Computed values

Crystal; Symmetry; Case; Theory; Remark; Result; experiment
tetragonal HfPd6In; P4/mmm, tetragonal; neutral In monovacancy, vs. pure elements, 32 atoms/cell; SOGGA; -; energy of formation 3.95 eV; -
NbAu2; P6/mmm; at 12 GPa; MS-PBEl; -; mean atomic volume 16.0 Å^3/atom; NbAu2 (P6/mmm) at ambient pressure: volume 16.69 Å³/atom (diffraction)
orthorhombic PdVSe5; Cmcm, orthorhombic; -; r2SCAN+rVV10; -; "4d orbital population per Pd atom (occupied states) 8.8; band center ε_4d − EF of occupied Pd states -3.73 eV; 3d orbital population per V atom (occupied states) 3.8; band center ε_3d − EF of occupied V states -2.46 eV; 4p orbital population per Se atom (occupied states) 4.2; band center ε_4p − EF of occupied Se states -3.39 eV"; -
SrCl2(111) on an AgGaSe2(110) substrate; -; -; r2SCAN+rVV10 with HSE06 band edges; -; "ΔEv (SrCl2 relative to AgGaSe2) -2.87 eV; ΔEc (SrCl2 relative to AgGaSe2) 2.39 eV"; -
trigonal AuGeBi; P3m1, trigonal; -; DFT (r2SCAN); -; formation energy from the elements 0.13 eV/atom; -
Sr2Pd3CuBi4; P-4m2; -0.8% uniaxial strain along [100]; hybrid DFT (HSE06); -; "electronic DOS in a window of about ±0.2 eV centered on the Fermi energy 0.391 states/eV per atom; strain energy Es -0.033 meV per atom; uniaxial normal stress (compression negative) -0.165 GPa"; -
tetragonal RhNi2Zn3; P4/mmm, tetragonal; -; DFT (r2SCAN); -; "unit-cell parameter a 2.923 Å; unit cell dimension c 8.534 Å; ρ 9.483 g/cm³; average nearest-neighbour interatomic distance 2.495 Å"; -
spessartine (Mn3Al2Si3O12); -; -; revPBE+D3; D3 may have made this false; formation energy from the elements -2.45 eV/atom; formation enthalpy -5693.6 kJ/mol (spessartine, 298 K)
monoclinic AuTlBr4; C2/m, monoclinic; biaxially strained by -1.5% in the (010) plane; r2SCAN+rVV10; -; mean atomic volume 31.7 Å^3/atom; -
orthorhombic WSO2; Cmmm, orthorhombic; -; hybrid DFT (HSE06); -; computed band gap 0.00 eV; -
monoclinic LiLa2NbO6; P21/c, monoclinic; -; r2SCAN+D3(BJ); doubtful; hole eff. mass (directional harmonic avg.) 2.402 m_e; -
I-42d CuAlSe2(110) on F-43m AlAs(110); -; -; r2SCAN+rVV10 with HSE06 band edges; this method missed its lab check; ΔEc (CuAlSe2 relative to AlAs) 0.11 eV; -
rhombohedral V2Fe3Ge2(10-11) slab; R3m, rhombohedral; terminated by a half layer of Ge, with V beneath, from the bulk band edges; DFT (r2SCAN); -; surface electron affinity (EA) 3.96 eV; -
orthorhombic HgGeSe; Pmn21, orthorhombic; -; r2SCAN+rVV10 shifted to the HSE06 gap; -; "long-wavelength index of refraction 3.73; clamped-ion dielectric permittivity ε(∞) 13.9; 589 nm refractive index 5.16; zero-frequency electronic birefringence Δn(0) 0.345; optical birefringence at 589 nm 0.454; photon energy hν at the 1 per micron onset of direct absorption 1.31 eV"; -
orthorhombic MnInCrS4; Imma, orthorhombic; -; DFT (r2SCAN); -; "distance to the convex hull 23 meV per atom; cohesive energy Ec 3.97 eV/atom; ρ 4.10 g/cm³"; -
tetragonal AgIn5; P4/mmm, tetragonal; -; MACE-MPA-0 (machine-learned potential); -; compression modulus 37 GPa; -
Cu(CO)(PF6); P213; -; r2SCAN+U+rVV10; -; "shear elastic modulus 3 GPa; Young's modulus (Y) 8 GPa"; -
monoclinic Sr2Bi2O2Te3; C2/m, monoclinic; -; r2SCAN+rVV10 shifted to the HSE06 gap; -; "index of refraction at 589 nm for light polarized 5° from the c-axis 2.80; index of refraction along b at a wavelength of 589 nm 6.12; refractive index n for 589 nm light polarised nearly normal to the b–c plane 6.21"; -
monoclinic Ta3Se4; C2/m, monoclinic; -; DFT (r2SCAN); -; "average QTAIM atomic volume of Ta 14.8 Å^3; average QTAIM atomic volume of Se 23.7 Å^3"; -
K2PdO2; Cmc21; neutral Pd vacancy, 30-atom cell, from the pure elements; DFT (r2SCAN); -; energy of formation 2.49 eV; -
tetragonal AgCuHgSnSe4(101) slab; I-4, tetragonal; Se-terminated, with Hg beneath and, on the other side, Cu-terminated, with Se beneath; r2SCAN+rVV10; -; "avg. surface energy γs 0.42 J/m²; mean direction-averaged surface stress (tensile positive) 0.2 N/m"; -
orthorhombic SiP; Cmc21, orthorhombic; -; r2SCAN+rVV10; -; dNN(Si–P) 2.26 Å; -
tetragonal Y2Pd4Ga3Al; P-4m2, tetragonal; -; DFT (r2SCAN); -; formation energy from the elements -0.86 eV/atom; -
rhombohedral BaMgPtAl; R3m, rhombohedral; -; DFT (r2SCAN); -; "unscreened free-carrier plasma energy ħω_p 4.18 eV; unscreened plasma energy (minimum over polarisation directions) 1.08 eV; first (lowest) plasmon energy 2.82 eV; width of the transparency window above the plasmon 0.00 eV; negative of the ratio of the real to the imaginary part of the permittivity at 633 nm 0.81; solar absorptivity of the opaque material 43 %"; -